| formula | symmetry | measured | theory | result |
|---|---|---|---|---|
| cubic TiTaOs2 | Fm-3m | - | PET-OMAD, quasi-harmonic to first order (on a structure that the potential relaxed and DFT didn't) | mean linear thermal expansion at 300 K by a learned potential 6.8 10⁻⁶/K; mean linear thermal expansion from 300 to 1000 K by a learned potential 7.1 10⁻⁶/K; mean Grüneisen parameter at 300 K by a learned potential 2.03; thermal expansion along a at 300 K by a learned potential 6.8 10⁻⁶/K; thermal expansion along b at 300 K by a learned potential 6.8 10⁻⁶/K; thermal expansion along c at 300 K by a learned potential 6.8 10⁻⁶/K |
| cubic Ba4Pd3 | I-43d | - | a learned potential, quasi-harmonic to first order, on a structure that the potential relaxed and DFT didn't | mean linear thermal expansion at 300 K by a learned potential 19.3 10⁻⁶/K; mean Grüneisen parameter at 300 K by a learned potential 1.37; thermal pressure coefficient at 300 K by a learned potential 1.73 MPa/K; thermal expansion along a at 300 K by a learned potential 19.3 10⁻⁶/K; thermal expansion along b at 300 K by a learned potential 19.3 10⁻⁶/K; thermal expansion along c at 300 K by a learned potential 19.3 10⁻⁶/K |
| orthorhombic BeB2C2 | P2_12_12_1 | - | a learned potential, quasi-harmonic to first order, on a structure that the potential relaxed and DFT didn't | mean linear thermal expansion at 300 K by a learned potential 3.8 10⁻⁶/K; mean linear thermal expansion from 300 to 1000 K by a learned potential 6.2 10⁻⁶/K; mean Grüneisen parameter at 300 K by a learned potential 0.74; thermal pressure coefficient at 300 K by a learned potential 1.76 MPa/K; thermal expansion along a at 300 K by a learned potential 9.1 10⁻⁶/K; thermal expansion along b at 300 K by a learned potential 1.0 10⁻⁶/K |
| hexagonal Zr5CSb3 | P6_3/mcm | - | a learned potential, quasi-harmonic to first order, on a structure that the potential relaxed and DFT didn't | mean linear thermal expansion at 300 K by a learned potential 8.7 10⁻⁶/K; mean linear thermal expansion from 300 to 1000 K by a learned potential 9.1 10⁻⁶/K; mean Grüneisen parameter at 300 K by a learned potential 1.74; thermal pressure coefficient at 300 K by a learned potential 3.39 MPa/K; thermal expansion along a at 300 K by a learned potential 6.6 10⁻⁶/K; thermal expansion along b at 300 K by a learned potential 6.6 10⁻⁶/K |
| CaCu2S2 | P-3m1 | - | a learned potential, quasi-harmonic to first order, on a structure that the potential relaxed and DFT didn't | mean linear thermal expansion at 300 K by a learned potential 19.3 10⁻⁶/K; mean Grüneisen parameter at 300 K by a learned potential 2.04; thermal pressure coefficient at 300 K by a learned potential 4.55 MPa/K; thermal expansion along a at 300 K by a learned potential 19.8 10⁻⁶/K; thermal expansion along b at 300 K by a learned potential 19.8 10⁻⁶/K; thermal expansion along c at 300 K by a learned potential 18.2 10⁻⁶/K |
| cubic Ni3Ga4Al3 | Im-3m | - | a learned potential, quasi-harmonic to first order, on a structure that the potential relaxed and DFT didn't | mean linear thermal expansion at 300 K by a learned potential 12.3 10⁻⁶/K; mean linear thermal expansion from 300 to 1000 K by a learned potential 13.1 10⁻⁶/K; mean Grüneisen parameter at 300 K by a learned potential 1.58; thermal pressure coefficient at 300 K by a learned potential 4.14 MPa/K; thermal expansion along a at 300 K by a learned potential 12.3 10⁻⁶/K; thermal expansion along b at 300 K by a learned potential 12.3 10⁻⁶/K |
| MgSn2F6 | C2/c | - | a learned potential, quasi-harmonic to first order, on a structure that the potential relaxed and DFT didn't | mean linear thermal expansion at 300 K by a learned potential 29.2 10⁻⁶/K; mean Grüneisen parameter at 300 K by a learned potential 0.50; thermal pressure coefficient at 300 K by a learned potential 0.90 MPa/K |
| triclinic ZnSO2 | P-1 | - | PET-MAD, quasi-harmonic to first order (on a structure that the potential relaxed and DFT didn't) | mean linear thermal expansion at 300 K by a learned potential 6.6 10⁻⁶/K; mean linear thermal expansion from 300 to 1000 K by a learned potential 7.9 10⁻⁶/K; mean Grüneisen parameter at 300 K by a learned potential 0.38 |
| tetragonal ScNi4H4 | I4/m | - | PET-OMAD, quasi-harmonic to first order (on a structure that the potential relaxed and DFT didn't) | mean linear thermal expansion at 300 K by a learned potential 23.7 10⁻⁶/K; mean Grüneisen parameter at 300 K by a learned potential 2.72; thermal expansion along a at 300 K by a learned potential 22.3 10⁻⁶/K; thermal expansion along b at 300 K by a learned potential 22.3 10⁻⁶/K; thermal expansion along c at 300 K by a learned potential 26.5 10⁻⁶/K |
| rhombohedral Hf14Bi | R-3 | - | a learned potential, quasi-harmonic to first order, on a structure that the potential relaxed and DFT didn't | mean linear thermal expansion at 300 K by a learned potential 7.1 10⁻⁶/K; mean linear thermal expansion from 300 to 1000 K by a learned potential 7.2 10⁻⁶/K; mean Grüneisen parameter at 300 K by a learned potential 1.24; thermal pressure coefficient at 300 K by a learned potential 2.24 MPa/K; thermal expansion along a at 300 K by a learned potential 7.5 10⁻⁶/K; thermal expansion along b at 300 K by a learned potential 7.5 10⁻⁶/K |
| cubic zinc orthovanadate | P4_332 | Zn3V2O8 (Cmce): linear thermal expansion coefficient = 18.1 10⁻⁶/K (298 to 873 K, mean coefficient) | a learned potential, quasi-harmonic to first order, on a structure that the potential relaxed and DFT didn't | mean linear thermal expansion at 300 K by a learned potential 8.6 10⁻⁶/K; mean linear thermal expansion from 300 to 1000 K by a learned potential 10.1 10⁻⁶/K; mean Grüneisen parameter at 300 K by a learned potential 1.12; thermal pressure coefficient at 300 K by a learned potential 3.13 MPa/K; thermal expansion along a at 300 K by a learned potential 8.6 10⁻⁶/K; thermal expansion along b at 300 K by a learned potential 8.6 10⁻⁶/K |
| orthorhombic Cu2In3Pb | Pmma | - | a learned potential, quasi-harmonic to first order, on a structure that the potential relaxed and DFT didn't | mean linear thermal expansion at 300 K by a learned potential 19.3 10⁻⁶/K; mean Grüneisen parameter at 300 K by a learned potential 1.96; thermal pressure coefficient at 300 K by a learned potential 3.68 MPa/K; thermal expansion along a at 300 K by a learned potential 19.5 10⁻⁶/K; thermal expansion along b at 300 K by a learned potential 18.8 10⁻⁶/K; thermal expansion along c at 300 K by a learned potential 19.6 10⁻⁶/K |
| CuCoO2 delafossite | - | - | PET-OMAD, quasi-harmonic to first order (on a structure that the potential relaxed and DFT didn't) | mean linear thermal expansion at 300 K by a learned potential 6.7 10⁻⁶/K; mean linear thermal expansion from 300 to 1000 K by a learned potential 8.4 10⁻⁶/K; mean Grüneisen parameter at 300 K by a learned potential 1.18; thermal expansion along a at 300 K by a learned potential 9.9 10⁻⁶/K; thermal expansion along b at 300 K by a learned potential 9.9 10⁻⁶/K; thermal expansion along c at 300 K by a learned potential 0.2 10⁻⁶/K |
| hexagonal Zr5ZnSn3 | P6_3/mcm | - | a learned potential, quasi-harmonic to first order, on a structure that the potential relaxed and DFT didn't | mean linear thermal expansion at 300 K by a learned potential 8.8 10⁻⁶/K; mean linear thermal expansion from 300 to 1000 K by a learned potential 9.1 10⁻⁶/K; mean Grüneisen parameter at 300 K by a learned potential 1.65; thermal pressure coefficient at 300 K by a learned potential 3.11 MPa/K; thermal expansion along a at 300 K by a learned potential 7.1 10⁻⁶/K; thermal expansion along b at 300 K by a learned potential 7.1 10⁻⁶/K |
| cubic LuYCo4 | F-43m | - | a learned potential, quasi-harmonic to first order, on a structure that the potential relaxed and DFT didn't | mean linear thermal expansion at 300 K by a learned potential 12.3 10⁻⁶/K; mean linear thermal expansion from 300 to 1000 K by a learned potential 12.8 10⁻⁶/K; mean Grüneisen parameter at 300 K by a learned potential 1.61; thermal pressure coefficient at 300 K by a learned potential 4.18 MPa/K; thermal expansion along a at 300 K by a learned potential 12.3 10⁻⁶/K; thermal expansion along b at 300 K by a learned potential 12.3 10⁻⁶/K |
| antiperovskite Ni3InN | - | - | PET-OMAD, quasi-harmonic to first order (on a structure that the potential relaxed and DFT didn't) | mean linear thermal expansion at 300 K by a learned potential 11.4 10⁻⁶/K; mean linear thermal expansion from 300 to 1000 K by a learned potential 12.6 10⁻⁶/K; mean Grüneisen parameter at 300 K by a learned potential 1.99; thermal expansion along a at 300 K by a learned potential 11.4 10⁻⁶/K; thermal expansion along b at 300 K by a learned potential 11.4 10⁻⁶/K; thermal expansion along c at 300 K by a learned potential 11.4 10⁻⁶/K |
| tetragonal MoAg4Zn5 | P4/mmm | - | a learned potential, quasi-harmonic to first order, on a structure that the potential relaxed and DFT didn't | mean linear thermal expansion at 300 K by a learned potential 17.3 10⁻⁶/K; mean Grüneisen parameter at 300 K by a learned potential 2.31; thermal pressure coefficient at 300 K by a learned potential 6.05 MPa/K; thermal expansion along a at 300 K by a learned potential 14.3 10⁻⁶/K; thermal expansion along b at 300 K by a learned potential 14.3 10⁻⁶/K; thermal expansion along c at 300 K by a learned potential 23.2 10⁻⁶/K |
| tetragonal GdNi4B4 | P4_2/n | - | a learned potential, quasi-harmonic to first order, on a structure that the potential relaxed and DFT didn't | mean linear thermal expansion at 300 K by a learned potential 8.2 10⁻⁶/K; mean linear thermal expansion from 300 to 1000 K by a learned potential 9.5 10⁻⁶/K; mean Grüneisen parameter at 300 K by a learned potential 1.51; thermal pressure coefficient at 300 K by a learned potential 4.66 MPa/K; thermal expansion along a at 300 K by a learned potential 7.0 10⁻⁶/K; thermal expansion along b at 300 K by a learned potential 7.0 10⁻⁶/K |
| tetragonal MgRuAs | P4/nmm | - | a learned potential, quasi-harmonic to first order, on a structure that the potential relaxed and DFT didn't | mean linear thermal expansion at 300 K by a learned potential 10.0 10⁻⁶/K; mean Grüneisen parameter at 300 K by a learned potential 1.52; thermal pressure coefficient at 300 K by a learned potential 3.45 MPa/K; thermal expansion along a at 300 K by a learned potential 5.6 10⁻⁶/K; thermal expansion along b at 300 K by a learned potential 5.6 10⁻⁶/K; thermal expansion along c at 300 K by a learned potential 18.9 10⁻⁶/K |
| tetragonal Mg2Ir4CuSiB2 | P4/mbm | - | a learned potential, quasi-harmonic to first order, on a structure that the potential relaxed and DFT didn't | mean linear thermal expansion at 300 K by a learned potential 9.1 10⁻⁶/K; mean linear thermal expansion from 300 to 1000 K by a learned potential 10.0 10⁻⁶/K; mean Grüneisen parameter at 300 K by a learned potential 2.07; thermal pressure coefficient at 300 K by a learned potential 5.99 MPa/K; thermal expansion along a at 300 K by a learned potential 9.3 10⁻⁶/K; thermal expansion along b at 300 K by a learned potential 9.3 10⁻⁶/K |
| tetragonal NaLiHg2Bi2 | P-4m2 | - | PET-OMAD, quasi-harmonic to first order, on a structure that the potential relaxed and DFT didn't | mean linear thermal expansion at 300 K by a learned potential 23.8 10⁻⁶/K; mean Grüneisen parameter at 300 K by a learned potential 1.86; thermal pressure coefficient at 300 K by a learned potential 2.77 MPa/K; thermal expansion along a at 300 K by a learned potential 24.4 10⁻⁶/K; thermal expansion along b at 300 K by a learned potential 24.4 10⁻⁶/K; thermal expansion along c at 300 K by a learned potential 22.6 10⁻⁶/K |
| cubic nickel oxide | - | linear thermal expansion coefficient = 9.98 10⁻⁶/K (298 K, provisionally recommended instantaneous coefficient); NiO (trigonal, R-3m): Grüneisen parameter = 1.391 (single crystal, 296 K, ultrasonic pulse) | a learned potential, quasi-harmonic to first order, on a structure that the potential relaxed and DFT didn't | mean linear thermal expansion at 300 K by a learned potential 9.4 10⁻⁶/K; mean linear thermal expansion from 300 to 1000 K by a learned potential 11.1 10⁻⁶/K; mean Grüneisen parameter at 300 K by a learned potential 1.61; thermal pressure coefficient at 300 K by a learned potential 5.94 MPa/K; thermal expansion along a at 300 K by a learned potential 9.4 10⁻⁶/K; thermal expansion along b at 300 K by a learned potential 9.4 10⁻⁶/K |
| orthorhombic CeCr2B6 | Immm | - | a learned potential, quasi-harmonic to first order, on a structure that the potential relaxed and DFT didn't | mean linear thermal expansion at 300 K by a learned potential 5.8 10⁻⁶/K; mean linear thermal expansion from 300 to 1000 K by a learned potential 7.7 10⁻⁶/K; mean Grüneisen parameter at 300 K by a learned potential 1.36; thermal pressure coefficient at 300 K by a learned potential 3.89 MPa/K; thermal expansion along a at 300 K by a learned potential 7.0 10⁻⁶/K; thermal expansion along b at 300 K by a learned potential 7.8 10⁻⁶/K |
| orthorhombic PrMg2PdZn2 | Amm2 | - | a learned potential, quasi-harmonic to first order, on a structure that the potential relaxed and DFT didn't | mean linear thermal expansion at 300 K by a learned potential 18.1 10⁻⁶/K; mean Grüneisen parameter at 300 K by a learned potential 1.83; thermal pressure coefficient at 300 K by a learned potential 3.67 MPa/K; thermal expansion along a at 300 K by a learned potential 10.2 10⁻⁶/K; thermal expansion along b at 300 K by a learned potential 21.9 10⁻⁶/K; thermal expansion along c at 300 K by a learned potential 22.1 10⁻⁶/K |
| hexagonal NaHgBi | P6_3mc | - | PET-OMAD, quasi-harmonic to first order, on a structure that the potential relaxed and DFT didn't | mean linear thermal expansion at 300 K by a learned potential 38.4 10⁻⁶/K; mean Grüneisen parameter at 300 K by a learned potential 2.51; thermal pressure coefficient at 300 K by a learned potential 3.68 MPa/K; thermal expansion along a at 300 K by a learned potential 14.9 10⁻⁶/K; thermal expansion along b at 300 K by a learned potential 14.9 10⁻⁶/K; thermal expansion along c at 300 K by a learned potential 85.2 10⁻⁶/K |
| rhombohedral KPd3TlS2 | R-3m | - | PET-OMAD, quasi-harmonic to first order (on a structure that the potential relaxed and DFT didn't) | mean linear thermal expansion at 300 K by a learned potential 33.0 10⁻⁶/K; thermal expansion along a at 300 K by a learned potential 4.9 10⁻⁶/K; thermal expansion along b at 300 K by a learned potential 4.9 10⁻⁶/K; thermal expansion along c at 300 K by a learned potential 89.3 10⁻⁶/K |
| rhombohedral Ta3Sb2 | R-3m | - | PET-OMAD, quasi-harmonic to first order (on a structure that the potential relaxed and DFT didn't) | mean linear thermal expansion at 300 K by a learned potential 7.5 10⁻⁶/K; mean linear thermal expansion from 300 to 1000 K by a learned potential 7.7 10⁻⁶/K; mean Grüneisen parameter at 300 K by a learned potential 1.50; thermal expansion along a at 300 K by a learned potential 8.3 10⁻⁶/K; thermal expansion along b at 300 K by a learned potential 8.3 10⁻⁶/K; thermal expansion along c at 300 K by a learned potential 6.0 10⁻⁶/K |
| tetragonal Ho2MgZrAs4 | P4/mmm | - | a learned potential, quasi-harmonic to first order, on a structure that the potential relaxed and DFT didn't | mean linear thermal expansion at 300 K by a learned potential 11.3 10⁻⁶/K; mean linear thermal expansion from 300 to 1000 K by a learned potential 11.7 10⁻⁶/K; mean Grüneisen parameter at 300 K by a learned potential 1.66; thermal pressure coefficient at 300 K by a learned potential 2.96 MPa/K; thermal expansion along a at 300 K by a learned potential 11.7 10⁻⁶/K; thermal expansion along b at 300 K by a learned potential 11.7 10⁻⁶/K |
| monoclinic LiZn2BO4 | Pc | - | PET-OMAD, quasi-harmonic to first order (on a structure that the potential relaxed and DFT didn't) | mean linear thermal expansion at 300 K by a learned potential 7.0 10⁻⁶/K; mean linear thermal expansion from 300 to 1000 K by a learned potential 9.6 10⁻⁶/K; mean Grüneisen parameter at 300 K by a learned potential 0.93 |
| gamma-lithium iron(III) oxide | I4_1/amd | - | a learned potential, quasi-harmonic to first order, on a structure that the potential relaxed and DFT didn't | mean linear thermal expansion at 300 K by a learned potential 14.7 10⁻⁶/K; mean Grüneisen parameter at 300 K by a learned potential 1.58; thermal pressure coefficient at 300 K by a learned potential 5.66 MPa/K; thermal expansion along a at 300 K by a learned potential 6.5 10⁻⁶/K; thermal expansion along b at 300 K by a learned potential 6.5 10⁻⁶/K; thermal expansion along c at 300 K by a learned potential 31.1 10⁻⁶/K |
| tetragonal LuCuBC | P4/nmm | - | a learned potential, quasi-harmonic to first order, on a structure that the potential relaxed and DFT didn't | mean linear thermal expansion at 300 K by a learned potential 10.1 10⁻⁶/K; mean linear thermal expansion from 300 to 1000 K by a learned potential 11.3 10⁻⁶/K; mean Grüneisen parameter at 300 K by a learned potential 1.63; thermal pressure coefficient at 300 K by a learned potential 4.45 MPa/K; thermal expansion along a at 300 K by a learned potential 10.7 10⁻⁶/K; thermal expansion along b at 300 K by a learned potential 10.7 10⁻⁶/K |
| orthorhombic cobalt arsenide | Pnma | - | a learned potential, quasi-harmonic to first order, on a structure that the potential relaxed and DFT didn't | mean linear thermal expansion at 300 K by a learned potential 11.8 10⁻⁶/K; mean Grüneisen parameter at 300 K by a learned potential 1.87; thermal pressure coefficient at 300 K by a learned potential 5.41 MPa/K; thermal expansion along a at 300 K by a learned potential 5.3 10⁻⁶/K; thermal expansion along b at 300 K by a learned potential 11.1 10⁻⁶/K; thermal expansion along c at 300 K by a learned potential 19.1 10⁻⁶/K |